{"compound": "Zr5Pb3P", "space_group": "P63/mcm", "method": "r²SCAN", "CIELAB lightness": 76, "a*": -1, "b* value": 6, "C*_ab": 6}
{"compound": "zircon-type CeSiO4", "system": "substitutional praseodymium on the cerium site (Pr_Ce), in the growth that favours it most", "method": "r2SCAN with HSE06 band edges", "remark": "further charges may be stable", "formation energy in the +1 charge state with the Fermi level at the valence band maximum [eV]": 2.29, "formation energy in the 0 charge state with the Fermi level at the valence band maximum [eV]": 2.03, "formation energy in the -1 charge state with the Fermi level at the valence band maximum [eV]": 2.47}
{"compound": "Fm-3m MgO(100) on P-6m2 InSe(0001)", "method": "r2SCAN+rVV10", "W_sep [J m-2]": 0.296, "shortest interatomic distance across the interface [angstrom]": 3.21, "interface dipole Δ [eV]": 0.0184}
{"compound": "amorphous In74Zn20W6 oxide", "method": "r2SCAN+rVV10", "remark": "a learned potential made the glass", "material density [g/cc]": 6.842, "Young's modulus (Y) [GPa]": 102.292, "⟨CN_cation⟩": 5.399, "mean bond length ⟨d⟩ [angstrom]": 2.120, "formation energy [eV atom⁻¹]": -1.797}
{"compound": "ThSe2", "space_group": "Pnma", "method": "r2SCAN+rVV10", "hole effective mass along the c axis [m_e]": 0.38, "hole eff. mass (b direction) [m_e]": 0.57, "a-axis hole mass m_h,a [m_e]": 0.93}
{"compound": "cubic RuAlSr2O6", "space_group": "Fm-3m", "method": "r²SCAN", "heat of formation [eV atom⁻¹]": -2.6}
{"compound": "CaMgLa2Ga8", "space_group": "P-4m2", "system": "1 + 1 superlattice", "method": "rev-vdW-DF2", "calculated band-gap energy [eV]": 0.0}
{"compound": "K4LiInSn3", "space_group": "Cc", "method": "HSE06", "calculated band-gap energy [eV]": 0.9}
{"compound": "orthorhombic V2Ni3O8", "space_group": "Cmce", "method": "r2SCAN+U", "compressive thermal stress along a per unit temperature rise in a fixed cell at 300 K [MPa/K]": 3.2, "∂P_b/∂T at constant strain at 300 K [MPa/K]": 2.8, "temperature derivative of thermal pressure in the c direction at 300 K [MPa/K]": 2.8}
{"compound": "ilmenite-type ZnTiO3", "space_group": "R-3", "system": "Ti vacancy", "method": "r2SCAN with HSE06 band edges", "remark": "further charges may be stable", "ZPL (e⁻ capture at q = 0) [eV]": 2.64, "classical electron capture barrier for charge state 0 [eV]": 0.02}
{"compound": "rhombohedral Ba7AlB6O18", "space_group": "R-3", "method": "r²SCAN", "remark": "may be too low, without LO-TO splitting", "ω_max [1/cm]": 1246}
{"compound": "tetragonal Sn4AgMg3Ba2", "space_group": "P-4m2", "method": "r²SCAN", "real dielectric function ε_1(633 nm)": 6.9, "ε″(633 nm)": 14}
{"compound": "tetragonal AuBa8P5", "space_group": "I-4", "method": "r2SCAN+rVV10", "stiffness coefficient c11 [GPa]": 71.7, "stiffness coefficient c12 [GPa]": 15.6, "stiffness coefficient c13 [GPa]": 16.4, "stiffness coefficient c33 [GPa]": 73.1, "stiffness coefficient c44 [GPa]": 17.1, "stiffness coefficient c66 [GPa]": 14.3}
{"compound": "NaSi3BO8", "space_group": "P-1", "method": "B3LYP", "heat of formation [eV atom⁻¹]": -2.9}
{"compound": "CoPt3", "space_group": "Pm-3m", "system": "(111) surface, 6.6 Å film", "method": "PBEsol+DMFT", "highest long-lived on-site d-electron moment in the paramagnetic (PM) phase [Bohr magnetons]": 1.881, "largest equal-time local magnetic moment of any d shell [Bohr magnetons]": 2.031}
{"compound": "monoclinic CsNa2Cl3·2H2O", "space_group": "C2/c", "method": "r²SCAN", "ratio of bulk modulus to shear modulus": 1.98, "longitudinal acoustic velocity [km/s]": 3.73, "S-wave velocity V_S [km/s]": 2.05, "mean sound velocity v_m [km/s]": 2.28, "Debye temperature θ_D [K]": 262, "theoretical minimum κ_L [W/mK]": 0.65}
{"compound": "monoclinic Ir2PaCa2", "space_group": "C2/c", "method": "r²SCAN", "Ca 3d partial density of states at the Fermi level per eV per Ca atom": 0.26, "Pa 6d partial density of states at the Fermi level per eV per Pa atom": 0.52, "Pa 5f partial density of states at the Fermi level per eV per Pa atom": 0.47, "Ir 5d partial density of states at the Fermi level per eV per Ir atom": 0.092}
{"compound": "orthorhombic ZnAu6Ca5", "space_group": "Immm", "method": "r²SCAN", "electronic DOS at the Fermi energy [per eV per atom]": 0.52}
{"compound": "cubic Fe5O8", "space_group": "F-43m", "method": "r²SCAN", "heat of formation [eV atom⁻¹]": -1.5}
{"compound": "LaCrOS2", "space_group": "Pnma", "system": "O migration by the vacancy mechanism, charge: -2, path: the easiest", "method": "r2SCAN on a learned potential's paths", "barrier height for migration [eV]": 1.25}
{"compound": "orthorhombic BeHg2Te3", "space_group": "Cmc2_1", "method": "DD-RSH-CAM with spin-orbit coupling", "calculated band-gap energy [eV]": 1.1}
{"compound": "amorphous Ge35Te30S35 (at.%)", "method": "r2SCAN+rVV10", "remark": "a learned potential made the glass; its conductivities tend to be high", "300 K min. thermal conductivity (Cahill-Pohl) [W/mK]": 0.30, "high-temperature limit of the Cahill-Pohl minimum thermal conductivity [W/mK]": 0.31, "longitudinal elastic wave speed [km/s]": 2.51, "transverse elastic wave velocity [km/s]": 1.40}
{"compound": "CsCl-type CoFe", "method": "r2SCAN+rVV10", "average volume per atom [Å³/atom]": 11, "lab value": "volume 11.66 Å³/atom (diffraction)"}
{"compound": "zhangpeishanite (BaClF)", "method": "r²SCAN", "electron density-of-states effective mass [m_e]": 0.58, "electron effective density of states (Nc) at 300 K [cm^-3]": 1.1e+19, "spacing of the two lowest CBs [eV]": 0.98, "effective mass (holes) [m_e]": 3.1, "hole DOS effective mass [m_e]": 3.3, "valence-band effective DOS at 300 K [cm^-3]": 1.5e+20}
{"compound": "orthorhombic Ag6Mg6Sr", "space_group": "Immm", "method": "r²SCAN", "Ag 4d electron count per atom (filled states)": 9.9, "band center ε_4d − E_F of occupied Ag states [eV]": -5.13}
{"compound": "Ca2PtZn2", "space_group": "C2/c", "method": "r²SCAN", "stiffness coefficient c44 [GPa]": 23.8, "stiffness coefficient c55 [GPa]": 44.3, "stiffness coefficient c66 [GPa]": 22.8, "stiffness coefficient c15 [GPa]": -17.1, "stiffness coefficient c25 [GPa]": 13.9, "stiffness coefficient c35 [GPa]": -13.9}
{"compound": "tetragonal VYGe(100) surface", "space_group": "P4/nmm", "system": "5.8 Å film", "method": "LDA", "remark": "doubtful: it includes the strain energy of another functional's geometry", "γ_surf [J m-2]": 2.0}
{"compound": "orthorhombic TiGeTe4", "space_group": "Cmc2_1", "method": "r2SCAN+rVV10", "ratio of bulk modulus to shear modulus": 1.42, "longitudinal acoustic velocity [km/s]": 3.03, "S-wave velocity V_S [km/s]": 1.82, "mean sound velocity v_m [km/s]": 2.02, "Debye temperature θ_D [K]": 197, "theoretical minimum κ_L [W/mK]": 0.40}
{"compound": "monoclinic W2TaZrC4", "space_group": "C2/m", "method": "MACE-MPA-0 (machine-learned potential)", "heat of formation [eV atom⁻¹]": -0.3}
{"compound": "rhombohedral Sc2SiTe", "space_group": "R-3m", "method": "r²SCAN", "Drude plasma frequency in the a direction [eV]": 2.4, "plasma frequency ω_p along c [eV]": 2.2}
{"compound": "C10H7Br5O", "space_group": "P-1", "method": "HSE06", "calculated band-gap energy [eV]": 4.2}
{"compound": "NiV2F12", "space_group": "P-1", "method": "r2SCAN+U+rVV10", "mean Bader charge on nickel atoms [e]": 1.57, "mean Bader charge on vanadium atoms [e]": 2.65, "mean Bader charge on fluorine atoms [e]": -0.57}